Simulation summary

K2CdO2 (space group Pbcn)
functional: r²SCAN
energy above hull: 0.0 meV/atom
cohesive energy: 2.99 eV/atom
density: 3.88 g/cm³

Na3YbSi2O7 (space group P63/m)
functional: r²SCAN
energy above hull: 9 meV/atom
cohesive energy: 5.47 eV/atom
density: 3.94 g/cm³
formation energy with spin-orbit coupling: -2.823 eV/atom

Cs2SrSnO4 (space group I-4)
functional: r²SCAN
energy above hull: 58 meV/atom
cohesive energy: 4.23 eV/atom
density: 4.73 g/cm³
formation energy with spin-orbit coupling: -2.008 eV/atom

RbInGa2I8 (space group P-3)
functional: r2SCAN+rVV10
energy above hull: 31 meV/atom
cohesive energy: 2.51 eV/atom
density: 4.29 g/cm³
formation energy with spin-orbit coupling: -0.736 eV/atom

Ag2ZnSiTe4 (space group I-42m)
functional: r2SCAN+rVV10
energy above hull: 34 meV/atom
cohesive energy: 3.02 eV/atom
density: 5.78 g/cm³
formation energy with spin-orbit coupling: -0.155 eV/atom

Rb3Pm2DyTe6 (space group C2/m)
functional: r2SCAN+rVV10
remark: 4f levels left out
energy above hull: 1 meV/atom
density: 5.40 g/cm³
formation energy with spin-orbit coupling: -1.649 eV/atom

Cd2ZnTe3 (space group Cc)
functional: r2SCAN+rVV10
energy above hull: 4 meV/atom
cohesive energy: 2.49 eV/atom
density: 5.77 g/cm³
formation energy with spin-orbit coupling: -0.510 eV/atom

NaTlSr2Br6 (space group R3)
functional: r2SCAN+rVV10
energy above hull: 68 meV/atom
cohesive energy: 3.58 eV/atom
density: 4.09 g/cm³
formation energy with spin-orbit coupling: -1.930 eV/atom

LaNbVO6 (space group C2)
functional: r2SCAN+U
energy above hull: 61 meV/atom
density: 5.22 g/cm³

CsRbZnBr4 (space group P21/m)
functional: r2SCAN+rVV10
energy above hull: 0.0 meV/atom
cohesive energy: 2.98 eV/atom
density: 4.08 g/cm³

NaGa(CO3)2 (space group R-3)
functional: r²SCAN
energy above hull: 0.0 meV/atom
cohesive energy: 5.39 eV/atom
density: 3.51 g/cm³

SrCd(SO4)2 (space group P-3)
functional: r²SCAN
energy above hull: 35 meV/atom
cohesive energy: 4.57 eV/atom
density: 3.96 g/cm³

thallium tetrachlorogallate (space group Pnma)
functional: r2SCAN+rVV10
energy above hull: 0.0 meV/atom
cohesive energy: 3.18 eV/atom
density: 4.05 g/cm³
formation energy with spin-orbit coupling: -1.373 eV/atom

C-type VP3O9 (space group Cc)
functional: r2SCAN+U
energy above hull: 0.0 meV/atom
density: 2.99 g/cm³

CaBe2Ge2-type CeNi2As2
functional: r²SCAN
remark: One compound that might be among its lowest competing phases, Ce6Ni20As13 (from the Materials Project, space group P-6, with 39 atoms in its primitive cell), went uncalculated, so the energy above the hull may be too low
energy above hull: 0.0 meV/atom

La4FeOS6 (space group Cm)
functional: r²SCAN
energy above hull: 26 meV/atom
cohesive energy: 5.78 eV/atom
density: 4.98 g/cm³